DFT results

Na<sub>2</sub>Zr(OH)<sub>6</sub> (R-3, rhombohedral) was studied in r2SCAN+rVV10, where its mass density equals 2.79 g/cm³, its energy relative to the most stable decomposition products equals 20 meV per atom and its cohesive energy equals 4.40 eV/atom. Within r2SCAN meta-GGA, CaMg4Sn3 (P4/mmm) is found to have a maximum ρλ over the transport axes of 91.5 ×10⁻¹⁶ Ω m². Within r2SCAN meta-GGA, intermetallic Ru<sub>2</sub>Ir<sub>3</sub>Zn (P4/mmm, tetragonal) is found to have a maximum ρλ over the transport axes of 12.3 ×10⁻¹⁶ Ω m². Within rVV10, SO<sub>2</sub> (P1, triclinic) (remark: doubtful: two programs disagree under rVV10) is found to have an average volume per atom of 17.6 Å^3/atom. Experiment gives SO2 (Aea2) a volume of 18.45 Å³/atom (143 K, diffraction). the strontium iridium vanadium oxide SrIrV<sub>2</sub>O<sub>8</sub> (P-3m1, trigonal) was studied in r2SCAN meta-GGA, where its mean-field estimate of the ordering temperature equals 230 K, its Curie–Weiss temperature equals 222 K and its magnon bandwidth W equals 201 meV. Within r2SCAN meta-GGA, intermetallic MnPd<sub>2</sub>Au (P4/mmm, tetragonal) is found to have a J<sub>s</sub> of 0.86 T and a spin polarization of the density of states at the Fermi level of -11 %. Within r2SCAN+rVV10, Ag2HgSiTeS3 (Cm) is found to have an average volume per atom of 23.7 Å^3/atom. A (0001) slab of intermetallic Mn<sub>2</sub>Ga<sub>2</sub>Sn (thickness ≈ 15 Å, indices referred to the ordered cell, Al substituted for the outermost Ga) was studied in r2SCAN meta-GGA, where its density of states N(E) averaged over approximately E<sub>F</sub> ± 0.2 eV equals 0.584 states/eV per atom, its spin polarization P close to the Fermi level equals -52.80 % and its maximum local spin moment equals 3.179 μ_B. A neutral Ge vacancy in Ca3GeO (Pnma) (Ge-rich) was studied in r2SCAN meta-GGA, where its defect formation enthalpy ΔH<sub>f</sub> equals 3.81 eV. Within r2SCAN+rVV10, the cobalt aluminum germanide Co<sub>4</sub>Al<sub>3</sub>Ge (Pmmm, orthorhombic) is found to have a density of states N(E) averaged over approximately E<sub>F</sub> ± 0.4 eV of 0.383 states/eV per atom, a spin polarization P close to the Fermi level of 45.16 % and a maximum local spin moment of 0.646 μ_B. Within r2SCAN+U, BiFePtO6 (P-31c) (at 300 K) is found to have a 3rd-order/2nd-order force ratio in percent for thermal displacements with classical statistics of 15, a percent of heat-carrying phonon scattering due to four-phonon processes of 3 and a percentage of lattice thermal conductivity from wave-like tunnelling of 2. Within DFT (PBEsol), Cs4MoS4 (P-43m) (on the lattice of Rb4MoS4) (remark: without LO-TO splitting) is found to have an ω<sub>max</sub>(Γ) of 384 cm-1. the cesium nickel fluoride CsNiF<sub>3</sub> (Pm-3m, cubic) was studied in PBEsol+SOC (remark: not the ground state), where its magnetization M equals 0.40 μB/atom. Experimentally, CsNiF3 (phase not stated) has a saturation moment per atom of 0.12 μB (4.2 K, not the form ordering near 2.7 K). Tl<sub>2</sub>SrAs<sub>2</sub>O<sub>7</sub> (C2, monoclinic) was studied in r2SCAN meta-GGA, where its average volume per atom equals 17.4 Å^3/atom. Ca<sub>2</sub>Ir<sub>4</sub>Ge<sub>3</sub>Si (P-4m2, tetragonal) was studied in r2SCAN meta-GGA, where its shortest Ir–Ge bond length equals 2.44 Å, its shortest Ir–Si bond length equals 2.44 Å and its shortest Ca–Ge bond length equals 3.19 Å. intermetallic Sc<sub>2</sub>Nb<sub>3</sub>Mn<sub>9</sub>Al (Imma, orthorhombic) (u: 8.0, j: 1.01, double counting: fixed, bands: r2scan, kelvin: 800) was studied in r2SCAN+DMFT at 800 K with U = 8 eV, J = 1.01 eV and a fixed double counting, where its magnetic-ion contribution to the states at the poorer edge of the DMFT gap (0 if there is no gap or a wide band sets it) equals 0.00 %.